Computed values

## BBe2F2KO3 (space group R32, No. 155)
r2SCAN+rVV10 results
atomic volume: 11 Å^3/atom
measured: volume 11.78 Å³/atom (diffraction)

## Cd5O6Zn (space group C2/m, No. 12)
r2SCAN results
atomic volume: 12 Å^3/atom

## GaInO6SnSr (space group R3, No. 146)
MACE-MPA-0 (machine-learned potential) results
atomic volume: 13 Å^3/atom

## Ir2MnTa (space group Pmmm, No. 47), at a pressure of 2 GPa
PBEsol results
remark: not the ground state
atomic volume: 14 Å^3/atom

## F6LiMoSr (space group P312, No. 149)
r2SCAN+U results
atomic volume: 14 Å^3/atom

## CsSnSbSe3 (space group P21/m)
r2SCAN+rVV10 results
atomic volume: 34 Å^3/atom

## Li24Nb7O32Ta (space group R3m, No. 160)
HSE06 results
atomic volume: 9 Å^3/atom

## Ca6S2SeTe3 (space group C2, No. 5)
PET-OMAD-S (machine-learned potential) results
atomic volume: 27 Å^3/atom

## GeInTe2 (space group R-3m, No. 166)
HSE06 results
atomic volume: 28 Å^3/atom

## IrNi3 (space group Pm-3m, No. 221)
AM05 results
atomic volume: 11 Å^3/atom

## CN2Re3W4 (space group P-6m2, No. 187)
r2SCAN results
atomic volume: 12 Å^3/atom

## Nb2O14Ti5 (space group Cmmm, No. 65)
HSEsol results
atomic volume: 11 Å^3/atom

## Hf8InPd3 (space group P4/mmm, No. 123)
r2SCAN results
atomic volume: 20 Å^3/atom

## quartz-type BAsO4 (space group P3121)
r2SCAN results
atomic volume: 10 Å^3/atom
measured: volume 10.25 Å³/atom (diffraction)

## CoNi3Cu4 (space group Cmm2)
PBEsol results
atomic volume: 11 Å^3/atom

## F6RhZn (space group R-3, No. 148)
r2SCAN results
atomic volume: 12 Å^3/atom